Computed values

r²SCAN+rVV10 predicts that NbVS₄ [Pm, monoclinic] has a calculated dE_g^dir/d ln V of 3.98 eV, a log-log slope of magnetic moment versus volume of 0.57 and a bulk modulus of elasticity of 36.3 GPa.
r2SCAN gives CrMoC₂ [P6̄m2, hexagonal] a ρ of 7.652 g/cm^3, a mean distance to the closest neighbouring atom of 2.090 angstrom, a unit-cell edge length a of 2.824 angstrom, a unit cell dimension c of 5.404 angstrom and a mean Cr-site bond distance (CN = 6) of 2.061 angstrom.
HSE06 predicts that LiTlTeSe₃ [Cmcm, orthorhombic] has a calculated SOC-corrected band gap of 0.00 eV.
r2SCAN gives NaLa(SO₄)₂·H₂O [P3₁21, trigonal] a principal EFG component Vzz at the S site of 0.23 ×10²¹ V/m², a ηQ(S) of 0.83, a S quadrupolar coupling constant CQ (absolute value) of 0.382 MHz and a highest NQR transition frequency for S of 0.212 MHz.
r2SCAN predicts that WMnFeGa [F4̄3m, cubic] has a heat of formation of 0.03 eV atom⁻¹.
HSE06 predicts that Ta₂TiIr [Fm3̄m, cubic] has a V/N of 16.1 A^3/atom.
PBEsol predicts that Sn₄PbSiN₂ [P2/m, monoclinic] (remark: without LO-TO splitting) has a highest phonon wavenumber at q = 0 (without LO–TO splitting) of 414 cm^-1.
rVV10 predicts that a 2D slab of O3-CoO₂ (layer count 4) has a density of electronic states g(E) within roughly 0.2 eV on either side of the Fermi level of 0.816 states/eV per atom, a spin polarization around the Fermi energy of -69.94 % and a highest spin moment of any atom of 0.711 μ_B.
r2SCAN gives the (001) surface of Sc₂Nb [C2/m, monoclinic] (outermost layer Sc, subsurface ScNb) a WF of 2.94 eV.
r2SCAN predicts that the (110) surface of CoPtZn₂ [Fm3̄m, cubic] (4.2 Å thick layer) has a WF of 4.55 eV.
r2SCAN predicts that Ti₃Ir₂Pt [P4/mmm, tetragonal] has a calculated bandgap of 0.00 eV.
HSEsol gives Ag2GeS3 [Cc] a calculated minimum direct band gap of 2.08 eV, a calculated SOC-corrected band gap of 2.00 eV, a ρ of 5.01 g/cm^3 and a signed distance to the hull of all other phases (positive above) of -10 meV atom⁻¹. When Ag2GeS3 (Cmc21) is measured, the smallest direct gap is 2.13 eV (powder, UV-vis diffuse reflectance) and the optical gap is 2.04 eV (extrapolated as for an indirect gap, at an unstated temperature, by diffuse reflectance, on a polycrystalline sample). When Ag2GeS3 (orthorhombic, Cmc21) is measured, the density is 4.828 g/cm³ (calculated from lattice parameters, X-ray).
PBEsol gives Ir₂PtNi [Cmcm, orthorhombic] a compression modulus of 320 GPa.
r²SCAN+U gives Ag2MnAuCl8 [P-1] a minimum Mn–Cl interatomic distance of 2.28 angstrom, a minimum Au–Cl interatomic distance of 2.33 angstrom and a minimum Ag–Cl interatomic distance of 2.60 angstrom.
r2SCAN gives ThPt₂Zn₄ [P4₂/mnm, tetragonal] a modulus of rigidity (G) of 25 GPa and a tensile modulus of 70 GPa.
r²SCAN with spin–orbit coupling gives valence-band holes in Hg₂TeO₃ [Pma2, orthorhombic] a S (600 K, doping 1e+18 cm⁻³) of 592 uV/K, a S (600 K, doping 1e+19 cm⁻³) of 394 uV/K, a S (600 K, doping 1e+20 cm⁻³) of 204 uV/K and a S (600 K, doping 1e+21 cm⁻³) of 60 uV/K.
r2SCAN predicts that Ba₂MoO₅ [I4mm, tetragonal] has an ordinary refractive index of 1.884 and a nc of 1.787.
r²SCAN+U gives MnP₄O₁₁ [P2₁/c, monoclinic] (remark: without LO-TO splitting) a highest phonon wavenumber at q = 0 (without LO–TO splitting) of 1341 cm^-1.
r2SCAN predicts that Fe₂Ni₈As [C2/m, monoclinic] has a m(Fe) of 3.09 μ_B.
r2SCAN predicts that Au₃Cd [Pm3̄m, cubic] has a distance between nearest gold atoms of 2.94 angstrom and a minimum Au–Cd interatomic distance of 2.94 angstrom.
HSE06 gives a Si-on-As substitution (SiAs) in CaAs [P6̄2m, hexagonal] (reduced coordinates (0, 0, 0.29), position 2e) (remark: further charges may be stable) a transition level ε(+/0) measured from the VBM of 0.10 eV and a transition level ε(+/0) measured down from the CBM of 0.29 eV.
r2SCAN predicts that Fe₃Rh₄Al [Pmmm, orthorhombic] has a reflectivity at 450 nm of 56 %, a reflectivity at 550 nm of 55 %, a reflectivity at 633 nm of 56 % and a reflectivity at 650 nm of 57 %.
r2SCAN predicts that TaNb2In [P4/mmm] has a Ta 5d PDOS at EF (states/eV/Ta atom) of 0.43, a Nb 4d PDOS at EF (states/eV/Nb atom) of 0.61, an In 5s PDOS at EF (states/eV/In atom) of 0.015 and an In 5p PDOS at EF (states/eV/In atom) of 0.20.
SevenNet-l3i5 (machine-learned potential) predicts that Mo₄Al₃Pt [Fmm2, orthorhombic] has a lowest zone-center optical phonon frequency (negative if imaginary) of 28.31 cm^-1.